Simulation summary

C8H7BF3K [Pca21] / r2SCAN+rVV10 / theoretical E_g: 3.38 eV
CsFePaO5 [C2/c] / r2SCAN+U / theoretical E_g: 0.54 eV
tellurium(VI) oxide [No. 40] / HSE06+D3 / theoretical E_g: 2.61 eV [measured: TeO3 (VF3-type rhombohedral (phase I, beta-TeO3), R-3c): band gap = 3.25 eV (powder)]
U2N3H [No. 12] / DFT-HSE06 / theoretical E_g: 0.92 eV
GdTiO3 [P63/mmc] / PBEsol+DMFT (remark: 4f levels left out) / theoretical E_g: 0.00 eV
Mg4LaGe2 [No. 136] / DFT-r2SCAN / theoretical E_g: 0.00 eV
CoFe3V2P6O24 [No. 1] / r2SCAN+U / theoretical E_g: 1.23 eV
CePd2Sn3 [Pbcm] / DFT-r2SCAN / theoretical E_g: 0.00 eV
Hg2Pd5Mg [No. 139] / DFT-PBEsol / theoretical E_g: 0.00 eV
LiB7As2P6 [P-42m] / DFT-PBEsol / theoretical E_g: 0.78 eV
CuAg3 [No. 187], (11-20) surface plane, 8.4 Å film / DFT-HSE06 / theoretical E_g: 0.00 eV
hexagonal gallium monosulfide, +1.2% shear strain between [1-100] and [0001] / HSE06+D3 / theoretical E_g: 2.55 eV [measured: unstrained GaS (P63/mmc): band gap = 2.5 eV]